formula	space group	system	theory	remark	result	experimental value
orthorhombic Cu2CoO3	No. 59	-	PBE+U	-	average volume per atom 10.7 Å3/atom	volume = 9.98 Å³/atom (diffraction)
tetragonal TiCo2Ni	No. 123	double counting: fixed, kelvin: 600	PBEsol+DMFT at 600 K with a fixed double counting	-	proportion of states on the magnetic ions at the poorer edge of the DMFT band gap, defined as 0 if the gap is absent or set by a broad band 0.0 %	-
tetragonal Pt2SeBr2	No. 119	-	r2SCAN+rVV10	-	D_calc 8.60 g/cc; energy relative to competing phases 10 meV/atom; cohesive energy Ec 3.91 eV per atom	-
orthorhombic Sr4CaPtTl2	No. 69	-	r2SCAN	-	max. atomic moment 0.09 Bohr magnetons; Js 0.01 T; absolute spin polarisation at the Fermi level 49 %; FM stabilisation energy against the most favourable competing order 11 meV per magnetic atom	-
fcc gold	-	+3% biaxial strain in the (110) plane, other dimensions held	BLYP	doubtful	E(ε) − E(0) 22.97 meV/atom	-
tetragonal ZrPb	No. 123	-	r2SCAN	-	D_calc 10.46 g/cc; energy relative to competing phases 150 meV/atom; cohesive energy Ec 4.45 eV per atom; electronic DOS g(EF) 0.37 per eV per atom	-
chalcopyrite copper indium telluride	-	-	r2SCAN	-	largest principal effective mass of holes 0.52 m_0; hole DOS mass 1.31 m_0; energy separation to the next band at the valence band maximum 0.00 eV; minimum splitting between the top two valence bands near the VBM 0.00 eV; mean effective mass m* of the heavier charge carrier 0.50 m_0	hole mass = 0.158 m_e (chalcopyrite, split-off, optical)
trigonal iron sesquioxide (Fe2O3)	No. 164	-	r2SCAN+U	-	D_calc 4.79 g/cc; energy relative to competing phases 83 meV/atom	Fe2O3 (α (hematite), R-3c): density = 5.26 g/cm³
orthorhombic ThScTl5In	No. 71	-	r2SCAN+rVV10	-	calculated E_gap 0.00 eV	-
germanium(IV) sulfide (GeS2)	-	two-dimensional crystal, -0.8% biaxial strain in its plane	SevenNet-l3i5 (machine-learned potential)	-	softest optical mode frequency at q = 0 (negative if unstable) 116.2 cm-1	-
NaN3	R-3m	-	r2SCAN	-	a 3.587 Å; unit-cell parameter c 15.27 Å; D_calc 1.903 g/cc; mean distance to the closest neighbouring atom 1.505 Å; minimum distance from N to its nearest neighbors 1.179 Å; distance from N to its farthest first-shell neighbor 1.179 Å	a = 3.646, c = 15.223 Å (diffraction), density = 1.846 g/cm³ (hexagonal, 293 K)
sphalerite (zinc(II) sulfide)	-	+2% biaxial strain in the (001) plane	PBEsol	-	average volume per atom 19.5 Å3/atom	unstrained ZnS (F-43m): volume = 19.09 Å³/atom (diffraction)
tetragonal Ba-122	No. 139	-	SevenNet-l3i5 (machine-learned potential)	-	average volume per atom 20.1 Å3/atom	volume = 20.43 Å³/atom (293 K, diffraction)
orthorhombic FeRuSi	No. 62	-	PBEsol	-	D_calc 8.73 g/cc; electronic DOS g(EF) 0.73 per eV per atom	-
KGa3	I-4m2	-	PBE	-	D_calc 4.10 g/cc; cohesive energy Ec 2.36 eV per atom	-
orthorhombic VNbO4	No. 65	+2% biaxial strain in the (010) plane	PET-OMat-S (machine-learned potential)	-	E(ε) − E(0) 13.93 meV/atom; ⟨σ∥⟩ (tension positive) 9.204 GPa	-
orthorhombic ScReB2	No. 62	-	PBE, from the Fermi surface	-	⟨ωp⟩ 1.33 eV	-
SrTiN2	P21/c	-	r2SCAN	-	D_calc 4.14 g/cc; energy relative to competing phases 88 meV/atom; cohesive energy Ec 5.54 eV per atom	-
orthorhombic K2CrBr4	No. 64	-	r2SCAN+rVV10	-	D_calc 3.40 g/cc; energy relative to competing phases 11 meV/atom; cohesive energy Ec 3.19 eV per atom	-
Cs34Sr7S24	P1	-	r2SCAN	-	E_f -1.46 eV per atom	-
(0001)-oriented h-boron nitride surface	No. 194	-	r2SCAN+rVV10	-	CBM depth below vacuum (semi-local functional) 1.31 eV; depth of the valence band maximum below the vacuum level in semilocal DFT 6.06 eV	BN (cubic, F-43m): surface electron affinity = -0.3 eV
orthorhombic Pd2Ag3Cu2Ga	No. 47	on the lattice of Ni2Ag3Cu2Ga	PBE	-	total DOS at the Fermi energy 0.217 states/eV per atom	-
triclinic Th2Si(P2O7)3	No. 2	no spin	r2SCAN	-	calculated E_gap 5.65 eV	-
cubic PbAuSe	No. 198	-	r2SCAN	-	net magnetization 0.00 μB per atom	-
KTaO3	Pm-3m	-4.5% uniaxial strain along [001]	PBEsol	-	calculated direct gap Eg,dir 2.620 eV	unstrained KTaO3 (Pm-3m): smallest direct gap = 4.35 eV (single crystal, spectroscopic ellipsometry)
kotulskite (palladium monotelluride)	-	-	PBEsol	-	density of states within about 0.2 eV of the Fermi energy 0.472 states/eV per atom; Fermi-surface average of vF 6.004 10⁵ m/s; Drude ħω_p (c-axis component) 6.815 eV; ρ0λ averaged over transport directions 9.381 10⁻¹⁶ Ω m²; resistivity–mean free path product in the basal plane 11.60 10⁻¹⁶ Ω m²; ρλ figure of merit for c-axis transport 6.787 10⁻¹⁶ Ω m²	-
cubic ThURh2	No. 216	-	PBE	-	average volume per atom 18.9 Å3/atom	-
(100)-oriented tetragonal HfTiCu2Ge2 surface	No. 107	5.5 Å film	RPBE	-	density of states within about 0.2 eV of the Fermi energy 0.779 states/eV per atom	-
rhombohedral CdZn25OS25	No. 146	-	HSE06	-	D_calc 4.14 g/cc	-
orthorhombic La2NBr2Cl	No. 72	temperature: 300	Boltzmann equation in PET-MAD, on a structure that the potential relaxed and DFT didn't	-	coherence (tunnelling) conductivity normalised to total κL at 300 K (BTE, MLIP force constants) 11 %; Γ_4ph/Γ_total of heat-carrying modes (300 K, BTE, ML potential) 8 %; κ-weighted median phonon MFP (MLIP, BTE, 300 K) 4.5 nm	-
hexagonal Ca3SnO	No. 194	-	HSE06	-	average volume per atom 23.3 Å3/atom	Ca3SnO (Pm-3m): volume = 22.59 Å³/atom (diffraction)
Hf3TiSe8	-	Cl substituting for Se (site 1 of 4) in a sheet, 1 in 24	PBEsol	-	workfunction 5.11 eV	-